DFT results

harmonic phonons (r2SCAN+U, with PBEsol+U's Born charges) run on LiCo2AlO4 (Pmn21) finished: S_vib (298 K, r2SCAN+U) = 136.8 J/(mol K), lowest phonon frequency at cell-doubling wave vectors (r2SCAN+U, negative if imaginary) = 78 cm-1, first phononic bandgap edge ratio f_upper/f_lower from r2SCAN+U (1 when there is no gap) = 1.08, r2SCAN+U maximum zone-center phonon frequency without the nonanalytic correction = 734 cm-1, lowest phonon frequency ω_min in r2SCAN+U (negative if imaginary, otherwise set to 0) = 0 cm-1, softest zone-centre optic mode frequency (r²SCAN+U, negative when imaginary) = 109 cm-1
GGA-PBEsol run on AlB2-type YB2 (P6/mmm) finished: direction-averaged CLTE at 300 K = 5.933 ×10⁻⁶ K⁻¹, linear thermal expansion coefficient perpendicular to the c axis at 300 K = 5.203 ×10⁻⁶ K⁻¹, linear thermal expansion coefficient parallel to the c axis at 300 K = 7.391 ×10⁻⁶ K⁻¹, average Grüneisen parameter at 300 K = 1.207, molar heat capacity at constant pressure and 300 K = 54.81 J/(mol K), third-law entropy at 298.15 K = 46.20 J/(mol K); vs measured: linear thermal expansion coefficient = 8.5 10⁻⁶/K (along c, 300 to 900 K), linear thermal expansion coefficient = 9.4 10⁻⁶/K (in the basal plane, 300 to 900 K)
PET-MAD corrected by r2SCAN, by thermodynamic integration run on Li3Ca4Mg5 (P-6m2) finished: m.p. = 669 K, heat of fusion by a potential corrected by DFT = 119 kJ/mol, volume change on fusion from a machine-learning potential with DFT corrections = 2.8 %
GGA-PBEsol run on L12 ScAl3 (Pm-3m) finished: lowest optical phonon frequency at Γ (imaginary shown as negative) = 241.0 cm-1, direction-averaged CLTE at 300 K = 12.49 ×10⁻⁶ K⁻¹, average Grüneisen parameter at 300 K = 1.563, molar heat capacity at constant pressure and 300 K = 91.16 J/(mol K), third-law entropy at 298.15 K = 93.56 J/(mol K); vs measured: linear thermal expansion coefficient = 16 10⁻⁶/K (polycrystal, 298 to 1173 K, push-rod dilatometry)